{"formula": "ordered In0.75Al0.25N", "sg": "Pm", "xc": "r2SCAN+SOC", "calculated Eg^dir [eV]": 0.732}
{"formula": "InGaAlTe3", "sg": "Cm", "case": "biaxially strained by +2.4% in the (001) plane, cell otherwise fixed", "xc": "r2SCAN+D3(BJ)", "calculated Eg^dir [eV]": 1.440}
{"formula": "ordered AlP0.5As0.25Sb0.25", "sg": "Amm2", "case": "biaxially strained by +1.5% in the (001) plane, cell otherwise fixed", "xc": "HSE06", "calculated Eg^dir [eV]": 1.319}
{"formula": "BeK2F4", "sg": "I-42m", "xc": "optB88-vdW", "calculated Eg^dir [eV]": 6.591}
{"formula": "CsBi4Te6", "sg": "C2/m", "case": "+1% biaxial strain in the (100) plane", "xc": "HSE06", "calculated Eg^dir [eV]": 0.845, "hole effective mass (harmonic mean over directions) [m₀]": 0.262, "E_strained − E_unstrained [meV/atom]": 1.304, "mean in-plane stress (negative in compression) [GPa]": 0.522, "experimental value": "unstrained CsBi4Te6 (C2/m): band gap = 0.1 eV (powder, 295 K, infrared diffuse reflectance)"}
{"formula": "SO2", "sg": "P1", "case": "at 0.5 GPa", "xc": "N12-SX", "calculated Eg^dir [eV]": 4.840}